First-principles data

Within HSE06, ThNI (P4/nmm) is found to have a calculated band gap of 3.9 eV.
Within r²SCAN, CoTcSb2O6 (R3) is found to have a density of 5.13 g/cm³ and a cohesive energy of 4.71 eV/atom.
Within PBE, the (100) surface of HfIrSi2 (Pmn21) (8.1 Å film) is found to have a surface energy of 1.4 J/m².
Within r²SCAN, BiNbO4 (P2/c) is found to have a magnetic moment of 0.0 μB per atom.
HfZr (Pmma) was studied in PBEsol, where its phonon-limited resistivity at 300 K along the best direction equals 34.09 μΩ cm, its ratio of the highest to the lowest resistivity by direction equals 1.20, its phonon-limited resistivity at 77 K by Ziman's formula equals 7.31 μΩ cm, its rise of the phonon-limited resistivity with temperature at 300 K equals 0.35 % per K, its Drude lifetime of the electrons at 300 K equals 7.8 fs and its plasma energy in PBEsol equals 4.06 eV.
Within r2SCAN+D4, Cu3CdSeI3 (P-3m1) is found to have a volume of 27 Å³ per atom.
Na4H3F (Pm-3m) was studied in PBE, where its longitudinal speed of sound in a polycrystal equals 5.755 km/s, its transverse speed of sound in a polycrystal equals 3.553 km/s and its elastic Debye temperature equals 486.3 K.
Within r2SCAN+rVV10, IrSBr (R-3) (spin-unpolarized) is found to have a density of 8.43 g/cm³ and a cohesive energy of 4.48 eV/atom.
SrInSn (P63mc) was studied in r²SCAN, where its phonon-limited resistivity at 300 K equals 60 μΩ cm.
NdIr2PtB2 (Cmmm) was studied in r2SCAN+rVV10, where its density equals 14.90 g/cm³, its energy above competing phases equals 86 meV/atom and its states at Fermi level equals 0.28 per eV per atom.
Ir3Pd (Pm-3m) was studied in revPBE, where its density of states within about 0.4 eV of the Fermi level equals 1.516 states/eV per atom and its energy of mixing from Pd and Ir in the Fm-3m structure equals 191.3 meV/atom.
Within HSEsol, SrZnI4 (I4_1/a) is found to have a formation energy of -1.3 eV per atom.
Within r²SCAN, CsKNiAs2 (Cmcm) is found to have a magnetic moment of 0.0 μB per atom.
Within r2SCAN+rVV10, Ba2Fe2O5 (I-42m) is found to have a density of 5.90 g/cm³ and a cohesive energy of 5.51 eV/atom.
Within HSE06@PBE, Nowotny–Juza LiZnP (uniaxial strain ∥ [111]: -1.5%) is found to have a calculated smallest direct gap of 2.576 eV.
LiTiNS (Pmmn) was studied in r2SCAN+rVV10, where its formation energy equals -1.6 eV per atom.
RbKBrI(110) (P4/mmm) (slab thickness = 10.6 Å) was studied in HSE03, where its calculated smallest direct gap equals 4.782 eV.
Within PBEsol, cubic Rb2S (P = 4 GPa) is found to have an electron effective mass of 0.33 electron masses.
An aluminum dopant on a tin site (AlSn) in PbSnI4 (R-3m) (1 out of 4) was studied in PBE+D3(BJ) (remark: doubtful: the moment doesn't fit the electron count, so bands are partly filled on this k-mesh), where its net spin moment of the cell equals 0.858 μB and its largest spin moment on one atom equals 0.189 μB.
Within PBEsol, kotulskite (PdTe) (P6_3/mmc) (+1.5% (0001) biaxial strain, out-of-plane dimension fixed) is found to have a resistivity from phonons at 300 K (in the basal plane) of 26.33 μΩ cm, a resistivity from phonons at 300 K (along c) of 18.52 μΩ cm, an electron-phonon coupling constant λ of 0.675 and an electrons' mean free path at 300 K of 5.190 nm. Experimentally, unstrained PdTe (NiAs-type hexagonal, P63/mmc) has a resistivity of 61.7 μΩ cm (single crystal, 300 K, four-probe resistivity). Experimentally, unstrained PdTe (P63/mmc) has an electron–phonon coupling constant of 0.7 (polycrystal, by McMillan's formula, McMillan formula from Tc and a Debye temperature of 200 K).
Within r2SCAN+U, KNaCoO3 (I4mm) is found to have a magnetic moment of 0.0 μB per atom.
Within PBEsol, the (001) surface of monoclinic InGaO3 (C2/m) (11.8 Å film) is found to have a calculated smallest direct gap of 0.662 eV. Experiment gives bulk InGaO3 (β-Ga2O3 type, C2/m) a band gap of 3.3 eV (approximate).
Within vdW-DF3-opt2, Cs2Ag6Cl (P-3) (spin-unpolarized) is found to have a density of 5.87 g/cm³ and a states at Fermi level of 0.271 per eV per atom.
zinc-blende AlAs (F-43m) was studied in PET-OMat-S (machine-learned potential), where its mean lattice thermal conductivity at 300 K equals 71.81 W/(m K) and its mean lattice thermal conductivity at 300 K with a single isotope of each element equals 71.81 W/(m K). Experiment gives it a thermal conductivity of 84 W/(m K) (bulk, approximate value).